First-principles data

Within r2SCAN, S3 Th1 V1 (Pnma, no. 62) is found to have a calculated energy gap of 1.2 eV. Within HSE06, NaNH2 (I-4) is found to have a calculated min. direct gap of 3.40 eV. antiperovskite Co3PdN (transition: Curie) was studied in PBE force theorem, where its Curie-Weiss temperature Θ_CW from force-theorem exchange parameters equals 971 K, its energy width of the spin-wave dispersion within the force-theorem approach equals 382 meV and its force-theorem spin wave stiffness coefficient equals 435 meV Å². Within PBE, ScGaN2 (R-3m) is found to have a static ε_r of 53. Ir1 Li1 Mg1 Sn1 (F-43m, no. 216) was studied in r2SCAN, where its minimum plasma energy over polarizations equals 6.66 eV, its α_sol (flat surface) equals 34 %, its plasmonic quality factor −ε_1/ε_2 at 250 nm equals 0.00, its reflectance at 250 nm equals 32 %, its visible light transmission (VLT) at 10 nm film thickness equals 43 % and its reflectance difference between polarizations at 250 nm equals 0 points. The (110) surface of tetragonal silver indium diselenide (slab thickness = 8.8 Å) was studied in PBE+D3(BJ) (remark: doubtful: it includes the strain energy of another functional's geometry), where its E_surf equals 0.5 J m-2. Within r2SCAN, Rb6Po2S (P-3m1) is found to have an E_form of -1.1 eV atom⁻¹. rock-salt NaF (Fm-3m) (-1% uniaxial strain along [111]) was studied in PET-OMAD-S+D3(BJ) (machine-learned potential), where its volume equals 12 A^3/atom. In experiments on unstrained NaF (Fm-3m), the volume is 12.49 Å³/atom (341 K, diffraction).